DFT results

With r²SCAN, we obtain for Au2AgZn (space group P4/mmm, #123) (under 3 GPa pressure) (remark: without LO-TO splitting) a highest zone-center phonon of 177 cm-1.
With r²SCAN, we obtain for RbO2Cl (space group Cmcm, #63) (shear strain of +1.8% between the [001] and [100] directions) (remark: without LO-TO splitting) a highest zone-center phonon of 829 cm-1.
With DFT-LDA, we obtain for InAlBAs3 (space group P3m1, #156) (remark: without LO-TO splitting) a highest zone-center phonon of 618 cm-1.
With MACE-MPA-0 (machine-learned potential), we obtain for ZrNi7 (space group P-6m2, #187) (remark: without LO-TO splitting) a highest zone-center phonon of 252 cm-1.
Calculations on Cu2MgO3 (space group Pmmn) with PBEsol+U (remark: without LO-TO splitting) yield a highest zone-center phonon of 574 cm-1.
With HISS, we obtain for V6SnGe (space group Pm-3, #200) (remark: without LO-TO splitting) a highest zone-center phonon of 324 cm-1.
With r²SCAN, we obtain for ThMn2Ge2 (space group I4/mmm) (remark: without LO-TO splitting) a highest zone-center phonon of 247 cm-1.
Calculations on Cs3LaY2S6 (space group C2/m, #12) with r²SCAN+rVV10 (remark: without LO-TO splitting) yield a highest zone-center phonon of 267 cm-1.
Calculations on yttrium sesquioxide (space group Pbcn, #60) with GGA-PBEsol (remark: without LO-TO splitting) yield a highest zone-center phonon of 565 cm-1. In experiments on Y2O3 (Ia-3), the highest zone-centre phonon is 592 cm⁻¹ (powder, Raman).
With GGA-PBEsol, we obtain for ilmenite-type CoVO3 (space group R-3, #148) (remark: doubtful; without LO-TO splitting) a highest zone-center phonon of 621 cm-1.
With GGA-PBEsol, we obtain for ScPt2In (space group Fm-3m) (remark: without LO-TO splitting) a highest zone-center phonon of 221 cm-1.
With SevenNet-l3i5 (machine-learned potential), we obtain for LiAlSn2O6 (space group Pmm2, #25) (remark: without LO-TO splitting) a highest zone-center phonon of 893 cm-1.
With r²SCAN, we obtain for ScAl7N8 (space group Pm, #6) (remark: without LO-TO splitting) a highest zone-center phonon of 835 cm-1.
With rVV10, we obtain for BiSAt (space group P2_1/m, #11) (remark: without LO-TO splitting) a highest zone-center phonon of 232 cm-1.
With PET-OMAD-S (machine-learned potential), we obtain for Y2ScInN4 (space group Cmmm) (remark: without LO-TO splitting) a highest zone-center phonon of 615 cm-1.
Calculations on BaCaAu2Ag2 (space group P-3m1, #164) (under 4 GPa pressure) with GGA-PBEsol (remark: without LO-TO splitting) yield a highest zone-center phonon of 196 cm-1.